Computed values

formula  space group  case  method  result  expt.
Nb10LiGa7  Cm  far pair  r2SCAN  density of states within about 0.4 eV of the Fermi level 0.499 states/eV per atom  -
Cr3Si  Pm-3n  (100) surface, ending in Cr over Cr2Si  r2SCAN  work function 3.50 eV  Cr3Si (phase not stated): work function 3.23 eV (1400 K, thermionic emission)
L10 PdCo  -  -  r2SCAN with spin–orbit coupling  orbital moments (spins along c, Co) 0.093 μB; orbital moments (spins along a, Co) 0.088 μB  -
Ba2PdAs2O8  No. 12  at a temperature of 300 K  r2SCAN  frequency below which heat is carried (50%) 43 cm-1; frequency below which heat is carried (90%) 204 cm-1  -
ScCuBaS3  No. 63  -  r2SCAN  band gap's slope at 300 K (by thermal expansion) 0.01 meV/K; band gap's zero point shift (by thermal expansion) 4 meV; band gap's shift at 300 K (by thermal expansion) 6 meV  -
HfNiAs2  -  (001)-cut slab, roughly 13 angstroms thick, using the ordered phase's crystallographic axes, outermost arsenic atoms replaced by bismuth  r2SCAN  work function 4.14 eV  -
TiRh8Sn2  Immm  -  r2SCAN  absorption of a small sphere in water (400 to 700 nm) 9.5 μm²/μm³; absorption of a small sphere in water (700 to 1350 nm) 2.7 μm²/μm³  -
MgCr2Se4  Fd-3m  -  r2SCAN and HSE06  highest polar longitudinal frequency 316 cm-1  -
hcp Zn  No. 194  -  rVV10  elastic constant C66 60.7 GPa  C66 63.6 GPa (single crystal, 295 K, ultrasonic pulse)
ZrBi3LiNa2S8  No. 12  -  PET-OMat-S (machine-learned potential)  energy of formation -0.91 eV per atom  -
Ni3Au  No. 221  -  PBEsol  volume 12.1 Å³ per atom  -
GaCo2Mn2Ge  No. 26  -  r2SCAN  volume 12.7 Å³ per atom  -
CuPrGe2  No. 63  -  r2SCAN  states at the Fermi level per eV per atom of its element (Pr 5d) 0.35; states at the Fermi level per eV per atom of its element (Cu 3d) 0.061; states at the Fermi level per eV per atom of its element (Ge 4s) 0.046; states at the Fermi level per eV per atom of its element (Ge 4p) 0.16  -
GaInZnSe4  No. 82  free holes  HSE06 with spin–orbit coupling  Seebeck coefficient at 300 K (doping 1e+18 per cm³) 489 μV/K; Seebeck coefficient at 300 K (doping 1e+19 per cm³) 300 μV/K; Seebeck coefficient at 300 K (doping 1e+20 per cm³) 144 μV/K; Seebeck coefficient at 300 K (doping 1e+21 per cm³) 49 μV/K  -
Al2P4N3As3  Amm2  -  rVV10  volume 18.5 Å³ per atom  -
beta-GaO2H  No. 31  electrons in the conduction band  r2SCAN with spin–orbit coupling  Seebeck coefficient at 900 K (doping 1e+18 per cm³) -488 μV/K; Seebeck coefficient at 900 K (doping 1e+19 per cm³) -293 μV/K; Seebeck coefficient at 900 K (doping 1e+20 per cm³) -121 μV/K  -